Simulation summary

WNi6Rh in I4/mmm
functional: DFT-r2SCAN
E_form: 0.0 eV atom⁻¹

Ag2BiInS4 in Pmn21
functional: DFT-HSE06
calculated width of the largest electronic gap close to EF: 1.905 eV
calculated occupied-unoccupied gap: 1.905 eV

TmPt3 in Pm-3m, #221
functional: BLYP
volume: 18 Å³/atom
expt.: volume = 16.48 Å³/atom (diffraction)

Mn5SbAs4 in Immm, #71
functional: DFT-PBEsol
mean density of states in a window of roughly ±0.2 eV centred on EF: 0.656 states/eV per atom
spin polarization near the Fermi level: -10.04 %
largest on-site spin moment: 3.490 μB

IrO2(110)/1L-GeS
functional: r2SCAN+rVV10
remark: the sheet didn't stay whole
work of adhesion W_adh for rigid separation: 2.914 J m-2
interfacial spacing: 1.345 Å
contact work function: 5.982 eV
VL shift on addition of the two-dimensional layer: -1.240 eV

2H graphite (carbon)
functional: r2SCAN+D4
density: 2.27 g/cm³
decomposition energy ΔEd (compound minus competing phases): 0 meV per atom
N(EF): 0.00 per eV per atom
expt.: density = 2.26 g/cm³ (hex)

SrAg4Sb2 in R-3m, #166
functional: DFT-r2SCAN
remark: without LO-TO splitting
highest-frequency Γ mode without LO–TO splitting: 140 cm⁻¹

NbP2 (niobium diphosphide) in C2/m, #12
functional: r2SCAN+rVV10
volume: 16 Å³/atom

δ1-lithium zinc orthophosphate
functional: r2SCAN shifted to the HSE06 gap
RI at 589 nm (along a): 1.60
n (E ∥ b, λ = 589 nm): 1.60
nc(589 nm): 1.61

tilasite (CaMgAsO4F)
functional: DFT-HSE06
volume: 12 Å³/atom
expt.: volume = 12.11 Å³/atom (diffraction)

Pt2Ga in Pmma, #51
functional: DFT-r2SCAN
density: 17.05 g/cm³
decomposition energy ΔEd (compound minus competing phases): -10 meV per atom
E_coh: 5.29 eV atom⁻¹
N(EF): 0.15 per eV per atom

Fr2Pu2O7 in C2/m, #12
functional: DFT-r2SCAN
size of the spin moment per plutonium atom with spin-orbit interaction included: 1.63 μB
total spin mag. moment incl. SO coupling: 3.81 μB per formula unit